Calculated properties

Experimentally, unstrained In0.5Ga0.5P (alloy, F-43m) has a band gap of 1.9 eV (295 K). rSCAN predicts that CuAu-ordered In0.5Ga0.5P (P-4m2) (-2% (001) biaxial strain) has a calculated smallest direct gap of 1.431 eV.

rSCAN predicts that tetragonal PbTiS3 (P4mm) has a calculated smallest direct gap of 0.874 eV.

PBE0@PBE gives a nanosheet of gallium monotelluride (bilayer, 180° twist, Te above a hollow site) a calculated smallest direct gap of 2.409 eV.

Measurements on bulk Al2O3 (α (corundum), R-3c) find a band gap of 9.0 eV (approximate value). HSE06 gives the (100) surface of Al2O3 (Pbcn) (10.6 Å film) a calculated smallest direct gap of 5.601 eV.

RPBE gives tetragonal Ga2AlAs3 (I-4m2) a calculated smallest direct gap of 0.547 eV.

PBEsol gives orthorhombic caesium peroxide (Immm) (+2.4% equibiaxial strain in (001), other strain components zero) a calculated smallest direct gap of 1.676 eV.

MS2 predicts that the (100) surface of Al5PAs4 (I-4m2) (8.0 Å film) has a calculated smallest direct gap of 1.862 eV.

RPBE+D3 gives monoclinic NaBiO2 (C2/c) a calculated smallest direct gap of 1.220 eV.